First-principles data

We ran GGA-PBEsol on SnSi4 in C2/m and found that its lowest zone-center optical phonon frequency (negative if imaginary) is 60.89 cm⁻¹, its mean coefficient of linear thermal expansion at T = 300 K is 2.455 10⁻⁶/K, its Grüneisen parameter at 300 K is 0.376, its constant-pressure heat capacity at 300 K is 105.10 J/(mol K) and its absolute entropy at 298.15 K is 123.40 J/(mol K).
We ran r²SCAN on hcp Pd in P63/mmc and found that its lowest zone-center optical phonon frequency (negative if imaginary) is 62.50 cm⁻¹, its mean coefficient of linear thermal expansion at T = 300 K is 12.16 10⁻⁶/K, its linear thermal expansion coefficient perpendicular to the c axis at 300 K is 13.39 10⁻⁶/K, its linear thermal expansion coefficient parallel to the c axis at 300 K is 9.704 10⁻⁶/K, its Grüneisen parameter at 300 K is 2.403 and its constant-pressure heat capacity at 300 K is 26.01 J/(mol K). Measurements on Pd (Fm-3m) find a linear thermal expansion coefficient of 11.2 10⁻⁶/K, a linear thermal expansion coefficient of 11.6 10⁻⁶/K (293 K, selected literature value), a linear thermal expansion coefficient of 11.1 10⁻⁶/K (mean coefficient), a Grüneisen parameter of 2.23 (derived from expansion, compressibility and heat capacity) and a heat capacity of 25.98 J/(mol K) (298.15 K).
When BeCd2S2Se in I-4m2 is calculated with PET-OMAD-S (machine-learned potential), the lowest zone-center optical phonon frequency (negative if imaginary) is 36.52 cm⁻¹, the mean coefficient of linear thermal expansion at T = 300 K is 5.450 10⁻⁶/K, the Grüneisen parameter at 300 K is 0.621, the constant-pressure heat capacity at 300 K is 134.76 J/(mol K) and the absolute entropy at 298.15 K is 193.50 J/(mol K).
When ordered CuIn0.5Al0.5O2 in C2/m is calculated with GGA-PBEsol, the lowest zone-center optical phonon frequency (negative if imaginary) is 104.7 cm⁻¹, the mean coefficient of linear thermal expansion at T = 300 K is 5.140 10⁻⁶/K, the Grüneisen parameter at 300 K is 0.830, the constant-pressure heat capacity at 300 K is 77.20 J/(mol K) and the absolute entropy at 298.15 K is 83.32 J/(mol K).
We ran r²SCAN on half-Heusler BiHfRh and found that its lowest zone-center optical phonon frequency (negative if imaginary) is 135.5 cm⁻¹, its mean coefficient of linear thermal expansion at T = 300 K is 7.698 10⁻⁶/K, its Grüneisen parameter at 300 K is 1.744, its constant-pressure heat capacity at 300 K is 72.93 J/(mol K) and its absolute entropy at 298.15 K is 114.54 J/(mol K).
We ran GGA-PBEsol on InGa4N5 in Imm2 and found that its lowest zone-center optical phonon frequency (negative if imaginary) is 98.49 cm⁻¹, its mean coefficient of linear thermal expansion at T = 300 K is 3.834 10⁻⁶/K, its Grüneisen parameter at 300 K is 0.804, its constant-pressure heat capacity at 300 K is 182.6 J/(mol K) and its absolute entropy at 298.15 K is 180.4 J/(mol K).
We ran r²SCAN on AlAsB3P3 in Pm and found that its lowest zone-center optical phonon frequency (negative if imaginary) is 107.8 cm⁻¹, its mean coefficient of linear thermal expansion at T = 300 K is 3.892 10⁻⁶/K, its Grüneisen parameter at 300 K is 0.752, its constant-pressure heat capacity at 300 K is 139.44 J/(mol K) and its absolute entropy at 298.15 K is 113.28 J/(mol K).
When AlMgRh2 in P4/mmm is calculated with GGA-PBEsol, the lowest zone-center optical phonon frequency (negative if imaginary) is 132.3 cm⁻¹, the mean coefficient of linear thermal expansion at T = 300 K is 9.486 10⁻⁶/K, the linear thermal expansion coefficient perpendicular to the c axis at 300 K is 9.492 10⁻⁶/K, the linear thermal expansion coefficient parallel to the c axis at 300 K is 9.472 10⁻⁶/K, the Grüneisen parameter at 300 K is 1.796 and the constant-pressure heat capacity at 300 K is 91.48 J/(mol K).
When AgAs2Ga3Se2 in P-4m2 is calculated with r²SCAN, the lowest zone-center optical phonon frequency (negative if imaginary) is 30.06 cm⁻¹, the mean coefficient of linear thermal expansion at T = 300 K is 6.633 10⁻⁶/K, the Grüneisen parameter at 300 K is 0.782, the constant-pressure heat capacity at 300 K is 188.96 J/(mol K) and the absolute entropy at 298.15 K is 292.80 J/(mol K).
When Al2GaP3 in C222 is calculated with GGA-PBEsol, the lowest zone-center optical phonon frequency (negative if imaginary) is 103.5 cm⁻¹, the mean coefficient of linear thermal expansion at T = 300 K is 3.470 10⁻⁶/K, the Grüneisen parameter at 300 K is 0.524, the constant-pressure heat capacity at 300 K is 126.36 J/(mol K) and the absolute entropy at 298.15 K is 137.28 J/(mol K).
We ran GGA-PBEsol on AgAlSiTe4 in I-4 and found that its lowest zone-center optical phonon frequency (negative if imaginary) is 46.37 cm⁻¹, its average ε∞ is 10.80, its mean coefficient of linear thermal expansion at T = 300 K is 10.10 10⁻⁶/K, its Grüneisen parameter at 300 K is 0.781, its constant-pressure heat capacity at 300 K is 164.92 J/(mol K) and its absolute entropy at 298.15 K is 281.40 J/(mol K).
When IrPdSi in F-43m is calculated with r²SCAN, the lowest zone-center optical phonon frequency (negative if imaginary) is 209.7 cm⁻¹, the mean coefficient of linear thermal expansion at T = 300 K is 6.914 10⁻⁶/K, the Grüneisen parameter at 300 K is 1.889, the constant-pressure heat capacity at 300 K is 68.67 J/(mol K) and the absolute entropy at 298.15 K is 85.29 J/(mol K).
We ran PET-OMAD-S (machine-learned potential) on L12 Al3Ti in Pm-3m and found that its lowest zone-center optical phonon frequency (negative if imaginary) is 250.1 cm⁻¹, its mean coefficient of linear thermal expansion at T = 300 K is 10.66 10⁻⁶/K, its Grüneisen parameter at 300 K is 1.306, its constant-pressure heat capacity at 300 K is 89.88 J/(mol K) and its absolute entropy at 298.15 K is 95.24 J/(mol K). In the lab, Al3Ti (I4/mmm) shows a linear thermal expansion coefficient of 10.65 10⁻⁶/K (293 to 1143 K), a heat capacity of 90.48 J/(mol K) (powder, 298.15 K, adiabatic calorimetry) and a standard entropy of 94.56 J/(mol K) (298 K).
When D03 LaMg3 is calculated with PET-OMAD-S (machine-learned potential), the lowest zone-center optical phonon frequency (negative if imaginary) is 147.9 cm⁻¹, the mean coefficient of linear thermal expansion at T = 300 K is 20.23 10⁻⁶/K, the Grüneisen parameter at 300 K is 1.380, the constant-pressure heat capacity at 300 K is 97.60 J/(mol K) and the absolute entropy at 298.15 K is 147.44 J/(mol K).
We ran r²SCAN on As2CaIn2 in R-3m and found that its lowest zone-center optical phonon frequency (negative if imaginary) is 57.62 cm⁻¹, its mean coefficient of linear thermal expansion at T = 300 K is 11.12 10⁻⁶/K, its linear thermal expansion coefficient perpendicular to the c axis at 300 K is 10.89 10⁻⁶/K, its linear thermal expansion coefficient parallel to the c axis at 300 K is 11.57 10⁻⁶/K, its Grüneisen parameter at 300 K is 1.197 and its constant-pressure heat capacity at 300 K is 121.10 J/(mol K).
When AgBS2 in P21 is calculated with PET-OMAD-S (machine-learned potential), the lowest zone-center optical phonon frequency (negative if imaginary) is 42.92 cm⁻¹, the mean coefficient of linear thermal expansion at T = 300 K is 17.95 10⁻⁶/K, the Grüneisen parameter at 300 K is 1.113, the constant-pressure heat capacity at 300 K is 82.00 J/(mol K) and the absolute entropy at 298.15 K is 112.44 J/(mol K).
We ran PET-OMAD-S (machine-learned potential) on ordered Hf0.5Zr0.5O2 in P21/m and found that its lowest zone-center optical phonon frequency (negative if imaginary) is 86.83 cm⁻¹, its mean coefficient of linear thermal expansion at T = 300 K is 6.965 10⁻⁶/K, its Grüneisen parameter at 300 K is 1.229, its constant-pressure heat capacity at 300 K is 57.00 J/(mol K) and its absolute entropy at 298.15 K is 54.66 J/(mol K).
We ran r²SCAN on CaSe2Y in P4/mmm and found that its lowest zone-center optical phonon frequency (negative if imaginary) is 87.95 cm⁻¹, its mean coefficient of linear thermal expansion at T = 300 K is 13.11 10⁻⁶/K, its linear thermal expansion coefficient perpendicular to the c axis at 300 K is 13.07 10⁻⁶/K, its linear thermal expansion coefficient parallel to the c axis at 300 K is 13.19 10⁻⁶/K, its Grüneisen parameter at 300 K is 1.666 and its constant-pressure heat capacity at 300 K is 97.88 J/(mol K).
We ran PET-OMAD-S (machine-learned potential) on chalcopyrite As2BeSi in I-42d and found that its lowest zone-center optical phonon frequency (negative if imaginary) is 111.9 cm⁻¹, its mean coefficient of linear thermal expansion at T = 300 K is 4.745 10⁻⁶/K, its Grüneisen parameter at 300 K is 0.601, its constant-pressure heat capacity at 300 K is 82.16 J/(mol K) and its absolute entropy at 298.15 K is 94.64 J/(mol K).
We ran GGA-PBEsol on InScSe2 in R-3m and found that its lowest zone-center optical phonon frequency (negative if imaginary) is 54.05 cm⁻¹, its mean coefficient of linear thermal expansion at T = 300 K is 21.20 10⁻⁶/K, its linear thermal expansion coefficient perpendicular to the c axis at 300 K is 13.22 10⁻⁶/K, its linear thermal expansion coefficient parallel to the c axis at 300 K is 37.17 10⁻⁶/K, its Grüneisen parameter at 300 K is 1.807 and its constant-pressure heat capacity at 300 K is 99.48 J/(mol K).
We ran r²SCAN on IrPZr in F-43m and found that its lowest zone-center optical phonon frequency (negative if imaginary) is 198.0 cm⁻¹, its mean coefficient of linear thermal expansion at T = 300 K is 6.845 10⁻⁶/K, its Grüneisen parameter at 300 K is 1.773, its constant-pressure heat capacity at 300 K is 69.48 J/(mol K) and its absolute entropy at 298.15 K is 89.01 J/(mol K).
When BaAl4 in I4/mmm is calculated with PET-OMAD-S (machine-learned potential), the lowest zone-center optical phonon frequency (negative if imaginary) is 70.88 cm⁻¹, the mean coefficient of linear thermal expansion at T = 300 K is 18.51 10⁻⁶/K, the Grüneisen parameter at 300 K is 1.653, the constant-pressure heat capacity at 300 K is 118.75 J/(mol K) and the absolute entropy at 298.15 K is 162.25 J/(mol K).
When AgCaSb in P63mc is calculated with r²SCAN, the lowest zone-center optical phonon frequency (negative if imaginary) is 63.05 cm⁻¹, the mean coefficient of linear thermal expansion at T = 300 K is 22.80 10⁻⁶/K, the linear thermal expansion coefficient perpendicular to the c axis at 300 K is 7.666 10⁻⁶/K, the linear thermal expansion coefficient parallel to the c axis at 300 K is 53.08 10⁻⁶/K, the Grüneisen parameter at 300 K is 2.224 and the constant-pressure heat capacity at 300 K is 75.90 J/(mol K).
When NbO4Sc in C2/m is calculated with r²SCAN, the lowest zone-center optical phonon frequency (negative if imaginary) is 82.27 cm⁻¹, the mean coefficient of linear thermal expansion at T = 300 K is 2.382 10⁻⁶/K, the Grüneisen parameter at 300 K is 0.524, the constant-pressure heat capacity at 300 K is 112.56 J/(mol K) and the absolute entropy at 298.15 K is 108.48 J/(mol K).